Computed values

With HSE06 hybrid DFT, we obtain for tetragonal IrIn<sub>6</sub> (P4/mmm) a bulk modulus of 62 GPa.
With r2SCAN meta-GGA, we obtain for rhombohedral gadolinium (R-3m) a bulk modulus of 38 GPa. In the lab, Gd (P63/mmc) shows a bulk modulus of 38 GPa (293 K, adiabatic).
Calculations on cubic CsPbCl3 (Pm-3m) with LAK yield a bulk modulus of 26 GPa. As measured, CsPbCl3 (Pm-3m) has a bulk modulus of 20.5 GPa (cubic perovskite, 323 K, adiabatic, from single-crystal constants, pulse ultrasonic elastic constants).
Calculations on NbSe3 (P21/m) with HSE06+D3, Reuss's bound, as under hydrostatic pressure yield a bulk modulus of 57 GPa.
With r2SCAN meta-GGA, we obtain for monoclinic IrGaSn<sub>3</sub> (C2/m) a bulk modulus of 87 GPa.
Calculations on W3Cr5 (P4/mmm) with DFT (PBEsol) yield a bulk modulus of 295 GPa.
With r2SCAN meta-GGA, we obtain for B2 TiOs (Pm-3m) a bulk modulus of 264 GPa.
With r2SCAN meta-GGA, we obtain for orthorhombic Nb<sub>4</sub>Mo<sub>3</sub>Rh (Pmmm) a bulk modulus of 226 GPa.
With r2SCAN meta-GGA, we obtain for monoclinic Cr<sub>2</sub>Co<sub>3</sub>Ir<sub>3</sub> (Pm) a bulk modulus of 213 GPa.
With SevenNet-0 (machine-learned potential), we obtain for CsLiHfF6 (P312) a bulk modulus of 21 GPa.
With r2SCAN meta-GGA, we obtain for orthorhombic bismuth triborate (Pna2<sub>1</sub>) a bulk modulus of 149 GPa. Measurements on BiB3O6 (C2) find a bulk modulus of 38 GPa (high-pressure powder XRD).
Calculations on orthorhombic C<sub>6</sub>H<sub>4</sub>CrErNO<sub>6</sub> (P2<sub>1</sub>2<sub>1</sub>2<sub>1</sub>) with r2SCAN+rVV10 yield a bulk modulus of 50 GPa.
Calculations on tetragonal Be<sub>2</sub>SnSiP<sub>4</sub> (I-4) with r2SCAN meta-GGA yield a bulk modulus of 88 GPa.
With r2SCAN meta-GGA, we obtain for tetragonal Sr<sub>2</sub>NiIn<sub>2</sub>Sn<sub>4</sub> (I4/mmm) a bulk modulus of 52 GPa.
Calculations on tetragonal Ca<sub>3</sub>AsBrCl<sub>2</sub> (P4/mmm) with r2SCAN meta-GGA yield a bulk modulus of 40 GPa.
With r2SCAN meta-GGA, we obtain for Sc6Co5Cu (Immm) a bulk modulus of 96 GPa.
With DFT (PBEsol), we obtain for monoclinic Cd<sub>2</sub>Pb<sub>2</sub>SeS<sub>3</sub> (C2) a bulk modulus of 63 GPa.
Calculations on hexagonal SrPd<sub>2</sub>Zn<sub>3</sub> (P6/mmm) with r2SCAN meta-GGA yield a bulk modulus of 89 GPa.
With PET-OMat-S (machine-learned potential), we obtain for tetragonal Sc<sub>2</sub>IrCo (P4/mmm) a bulk modulus of 138 GPa.
Calculations on orthorhombic Sc<sub>3</sub>Ni<sub>3</sub>Zn (Cmcm) with r2SCAN meta-GGA yield a bulk modulus of 112 GPa.
Calculations on monoclinic SnBNSe (P2<sub>1</sub>) with r2SCAN+rVV10 yield a bulk modulus of 50 GPa.
With r2SCAN meta-GGA, we obtain for tetragonal ZrFe<sub>4</sub>Ge<sub>6</sub> (I-42m) a bulk modulus of 121 GPa.
With r2SCAN meta-GGA, we obtain for PtCuAu2 (P4/mmm) a bulk modulus of 181 GPa.
With r2SCAN meta-GGA, we obtain for monoclinic potassium neodymium tetraphosphate (P2<sub>1</sub>) a bulk modulus of 48 GPa.
Calculations on tetragonal AuSbAs<sub>2</sub> (I-42d) with DFT (PBEsol) yield a bulk modulus of 66 GPa.
With r2SCAN meta-GGA, we obtain for triclinic SrMoO<sub>3</sub>(SeO<sub>3</sub>) (P-1) a bulk modulus of 57 GPa.
Calculations on Fe2CoAl (Pmmm) with r2SCAN meta-GGA yield a bulk modulus of 162 GPa.
Calculations on monoclinic PdIn<sub>6</sub>Sn<sub>2</sub> (C2) with r2SCAN+rVV10 yield a bulk modulus of 47 GPa.
With r2SCAN meta-GGA, we obtain for Sc4Cu3Ag (P4/mmm) a bulk modulus of 94 GPa.
With r2SCAN+U, we obtain for triclinic FeCrV<sub>2</sub>O<sub>8</sub> (P1) a bulk modulus of 139 GPa.
With r2SCAN+D4, we obtain for triclinic CNF<sub>5</sub> (P1) a bulk modulus of 7 GPa.
With vdW-DF3-opt2, Reuss's bound, as under hydrostatic pressure, we obtain for calcite calcium carbonate (R-3c) a bulk modulus of 78 GPa. Experiment gives it a bulk modulus of 70.2 GPa (calcite, isotropic polycrystalline average).